Computed values

[r²SCAN+rVV10] cubic Co2MnSi(111)/MAX-phase V2GaC(0001) junction: work of separation = 4.81 J/m², shortest distance across = 2.07 Å, contact potential = -1.12 eV
[r²SCAN+rVV10] BaIn2P2 (P6_3/mmc), absolute temperature 600 K: frequency below which heat is carried (50%) = 47 cm-1, frequency below which heat is carried (90%) = 105 cm-1
[r²SCAN+rVV10] orthorhombic Ca3VN3(001)/tetragonal copper gallium diselenide (110) junction: work of separation = 1.35 J/m², shortest distance across = 2.53 Å, interface dipole = -1.91 eV
[r²SCAN+rVV10] BiBrCd (Cm): hole density of states mass = 1.5 m_e, effective density of valence states at 300 K = 4.8e+19 per cm³, distance to the next valence band = 0.49 eV
[r²SCAN+rVV10 shifted to the HSE06 gap] Ag2Br2CO2 (C2/m): refractive index at 589 nm (along b) = 1.87, refractive index at 589 nm (at 32° from c) = 1.90, refractive index at 589 nm (at 23° from a) = 2.02
[r²SCAN+rVV10] C10H6Cl2N2O2 (P2_1/c): distance to the next valence band = 0.00 eV
[r²SCAN+U] Fe2GeO9Sr3 (P-3m1): elastic constant (C11) = 315 GPa, elastic constant (C12) = 92.4 GPa, elastic constant (C13) = 79.4 GPa, elastic constant (C33) = 319 GPa, elastic constant (C44) = 99.8 GPa, elastic constant (C14) = 13.7 GPa
[DFT-PBEsol] InGaS2Se (Cm) (remark: doubtful: it relaxed to a cell whose proportions differ from the given one's by over 8%): volume = 24.3 Å³/atom
[DFT-r2SCAN] orthorhombic GePt: plasma energy = 4.5 eV, root mean square Fermi speed = 0.74 ×10⁶ m/s, coupling weighted logarithmic mean phonon energy = 11 meV, coupling weighted root mean square phonon energy = 13 meV, lambda times mean square phonon energy = 62 meV², phonon energy below which half of lambda lies = 9.8 meV
[DFT-r2SCAN] Mg10Pd2Sr (Fmmm): states at the Fermi level per eV per atom of its element (Sr 4d) = 1.29, states at the Fermi level per eV per atom of its element (Pd 4d) = 0.13
[DFT-r2SCAN] Ti5Co (Cmcm): density = 5.19 g/cm³, energy above competing phases = 93 meV/atom, cohesive energy = 4.73 eV/atom, states at Fermi level = 1.09 per eV per atom
[r²SCAN+rVV10] melt-quenched amorphous Sn-Ga-In-Zn-O (cation ratio Sn:Ga:In:Zn = 54:23:14:9) (remark: a learned potential made the glass): harmonic heat capacity (100 K) = 0.168 J/(g K), harmonic heat capacity (150 K) = 0.250 J/(g K), harmonic heat capacity (200 K) = 0.314 J/(g K), harmonic heat capacity (250 K) = 0.362 J/(g K), harmonic heat capacity (300 K) = 0.397 J/(g K), harmonic heat capacity (400 K) = 0.443 J/(g K)
[DFT-r2SCAN] NaS7SiSm3 (P6_3): shear modulus = 38.0 GPa, Young's modulus = 96.7 GPa, Poisson ratio = 0.27, density = 4.71 g/cm³, hydrostatic bulk modulus = 71.2 GPa, universal anisotropy index = 0.21; vs observed: density 4.935 g/cm³ (hexagonal, single crystal, calculated from cell, X-ray)
[DFT-PBEsol] KMgNa2P4RbZn3 (Cm) (remark: doubtful): mean electronic relative permittivity = 8.383, long-wavelength refractive index (mean over directions) = 2.895
[DFT-r2SCAN] AmKO8S2 (P-1): sizes of spin moments (with spin-orbit coupling, Am) = 5.34 μB, net spin moment (with spin-orbit coupling) = 5.83 μB per formula unit
[DFT-r2SCAN] SnTi2W (P4/mmm): unscreened plasma energy of free electrons = 3.44 eV, least unscreened plasma energy over polarisations = 3.32 eV, lowest plasmon = 18.53 eV, sunlight absorbed by an opaque piece = 45 %, daylight through a 10 nm film = 19 %, width of hyperbolic range = 0.00 eV
[r²SCAN+U] Cu5Mn2O18P4 (C2): gap slope with pressure = -45.7 meV/GPa, calculated gap slope with log volume = 4.11 eV, calculated least direct gap slope with log volume = 3.23 eV, log moment slope with log volume = 0.13, hydrostatic bulk modulus = 89.9 GPa
[RPA] Nb5Si3 (I4/mcm), on the r2SCAN structure: formation energy = -0.69 eV/atom; vs observed: formation enthalpy -516 kJ/mol, or -0.669 eV per atom (at 298 K)
[DFT-r2SCAN] ordered In0.5Ga0.5N, (100) slab, ~8 Å thick ({11-20} of the parent hexagonal lattice), outermost In replaced by Sc: ionization energy = 4.61 eV
[DFT-r2SCAN] CaAg3 (Pmmn): interband ε2 (3 eV) = 2.2, interband ε2 (5 eV) = 4.7
[DFT-r2SCAN] C3Hf2N4Zr5 (Cm), neutral Zr-site vacancy (site 2 of 5), supercell of 42 atoms: mean outward shift of the defect site's first shell of neighbours = 0.140 Å, largest shift of a host atom = 0.161 Å
[DFT-HSE06] GaMoW (I4mm): density of states within about 0.2 eV of the Fermi level = 0.606 states/eV per atom, mean Fermi velocity = 4.880 10⁵ m/s, shear modulus (Hill average) = 102.7 GPa, Young's modulus (Hill average) = 267.8 GPa, elastic constant C11 = 367.1 GPa, elastic constant C12 = 172.0 GPa
[DFT-r2SCAN] LiZn(CO3)(OH) (Pmn2_1): energy above hull = 0.0 meV/atom, cohesive energy = 4.70 eV/atom, density = 2.98 g/cm³
[HSE06 with spin–orbit coupling] F3Ge (Fm-3m), n-type carriers: Seebeck coefficient at 900 K (doping 1e+18 per cm³) = -671 μV/K, Seebeck coefficient at 900 K (doping 1e+19 per cm³) = -473 μV/K, Seebeck coefficient at 900 K (doping 1e+20 per cm³) = -278 μV/K, Seebeck coefficient at 900 K (doping 1e+21 per cm³) = -109 μV/K
[DFT-r2SCAN] In3Te2 (P-3m1): volume = 32.8 Å³/atom
[rVV10] MoTe8TiW2 (P-6m2), -0.75% axial strain in the [11-20] direction: lowest optical phonon at the zone centre (negative if imaginary) = 13.46 cm⁻¹
[DFT-r2SCAN] Ni3P (Pnma): absorption of a small sphere in water (400 to 700 nm) = 21 μm²/μm³, absorption of a small sphere in water (700 to 1350 nm) = 5.1 μm²/μm³
[DFT-r2SCAN] BFeSi (C2/m): ratio of the second-greatest to the greatest of the three principal plasma energies = 0.48, share of sunlight that a flat surface absorbs = 52 %, transmittance of daylight through a film 10 nm thick = 19 %, plasmonic quality −ε1/ε2 at 300 nm = 0.00, reflectance at 300 nm = 46 %, contrast of the reflectance between polarisations at 300 nm = 10 points
[DFT-HSE06] Ca2LaBiO6 (R-3): calculated smallest direct gap = 4.366 eV
[r²SCAN+D3(BJ)] Sb2SeTe2 (P-1), Br incorporated on the Se sublattice (6-fold site), 1 of 6 replaced: substitution energy = 0.03 eV
[DFT-PBEsol] Heusler AlFe2Ti: lattice constant a = 5.755 Å, density = 6.500 g/cm³, mean distance to the nearest neighbour = 2.492 Å, mean distance from Ti to its 8 nearest neighbours = 2.492 Å; vs observed: a = 5.879 Å (L2_1)
[DFT-r2SCAN] AcCu2Ge2Y (P-3m1): absorption of a small sphere in water (400 to 700 nm) = 17 μm²/μm³, absorption of a small sphere in water (700 to 1350 nm) = 4.7 μm²/μm³